Calculated properties

- Nb2Cr3Ga [R-3m]: r2SCAN zz component of the Nb electric-field-gradient tensor in its principal axis system -1.56 ×10²¹ V/m², ηQ(Nb) 0.00, absolute value of the nuclear quadrupole coupling constant of niobium 12.0 MHz, maximum niobium nuclear quadrupole resonance (NQR) frequency 2.01 MHz, zz component of the Cr electric-field-gradient tensor in its principal axis system 3.43 ×10²¹ V/m², ηQ(Cr) 0.09
- BiIn₂Se₄ [#74]: r2SCAN+rVV10 E_form -0.51 eV per atom
- Ba₃Au [#166]: r2SCAN+D4+SOC E_form -0.36 eV per atom
- Ba₃Au₄In₄ [#71]: r2SCAN electron occupation of the 5p subshell per indium atom 2.4, occupied In 5p band centre relative to EF -2.75 eV
- CuSbO₃F [#2]: r2SCAN atomic volume 12.1 Å³ per atom
- MgZn2Al6 [C2/m]: r2SCAN Im ε_inter at ħω = 3 eV 7.7, Im ε_inter at ħω = 5 eV 1.4
- pyrite-type PtO₂, ε_biax = +1.2% in the (111) plane: SCAN computed band gap 0.00 eV [expt.: PtO2 (P-3m1): band gap = 1.3 eV (film, optical)]
- C₅H₁₂Te₄ [#82]: HSE06 (remark: doubtful) reciprocal of the direction-averaged inverse hole effective mass 1.864 m_0
- Ga₂Se₂S [#9]: r2SCAN hole mass 4° off the c-axis 0.56 m_0, effective mass of holes at 4° to the bc-plane normal 2.8 m_0, mh* along b 5.1 m_0
- alpha-quartz SiO2 [P3221], interstitial F, in the growth that favours it most: r2SCAN with HSE06 band edges defect formation enthalpy with the Fermi energy at midgap 1.56 eV
- HgZn₄S₃Se₂ [#44]: HSE06 density 5.330 g/cm3, average distance from each atom to its closest neighbor 2.405 Å, length of lattice vector a 3.961 Å, unit cell dimension b 3.978 Å, cell length c 28.32 Å, mean Hg-site bond distance (CN = 4) 2.592 Å
- Ba₂PtSi [#160]: r2SCAN+rVV10 DOS at the Fermi level 0.74 per eV per atom
- Cu4Zn2Ge [Cmmm]: r2SCAN closest Cu–Cu contact distance 2.50 Å, shortest Cu–Ge bond length 2.51 Å, shortest Cu–Zn bond length 2.52 Å
- Sr₄Pd₃Cu [#25]: r2SCAN shear modulus 19.7 GPa, E 50.6 GPa, Poisson's coefficient ν 0.29, density 5.54 g/cm3, incompressibility K 39.1 GPa, A^U 0.29
- In4Ga2SbP5 [C2/m]: PET-OMat-S (machine-learned potential) Debye temperature from elastic wave velocities 261.9 K
- CsCuF₄ [#140]: r2SCAN zz component of the Cs electric-field-gradient tensor in its principal axis system -5.55 ×10²¹ V/m², ηQ(Cs) 0.00, absolute value of the nuclear quadrupole coupling constant of cesium 0.460 MHz, maximum cesium nuclear quadrupole resonance (NQR) frequency 0.099 MHz, zz component of the Cu electric-field-gradient tensor in its principal axis system -21.3 ×10²¹ V/m², ηQ(Cu) 0.01
- InAl₃N₄ [#38], -1.6% [100] uniaxial strain: r2SCAN atomic volume 11.5 Å³ per atom
- RbEuZnS3 [Cmcm]: HSE06 computed band gap 1.04 eV
- Sc₃Pd₂Zn₉ [#71]: r2SCAN atomic volume 16.1 Å³ per atom
- ScNi₂B₄ [#71]: r2SCAN plasma frequency ωp 3.89 eV, root mean square (RMS) electron velocity on the Fermi surface 3.17 ×10⁵ m/s, ρλ 11.7 ×10⁻¹⁶ Ω m², minimum unscreened plasma frequency 3.50 eV, maximum plasma energy ħω_p 4.30 eV, resistivity × MFP along the best axis 9.13 ×10⁻¹⁶ Ω m²
- Rb3K2AuBi2 [R-3m]: r2SCAN+rVV10 (remark: without LO-TO splitting) highest Γ-point phonon frequency 143 cm-1
- K₄NiO₄ [#137]: r2SCAN shear modulus 18 GPa, E 46 GPa
- SrO₂ [#71], +2% [100] uniaxial strain: r2SCAN frequency of the lowest Γ-point optical mode (negative values denote imaginary frequencies) 177.1 cm-1
- Lu₃C₂Sb [#194]: r2SCAN density 10.03 g/cm3, ΔE vs. competing phases 66 meV per atom, crystal binding energy relative to isolated atoms 5.81 eV per atom, electronic density of states at the Fermi level N(EF) 0.44 per eV per atom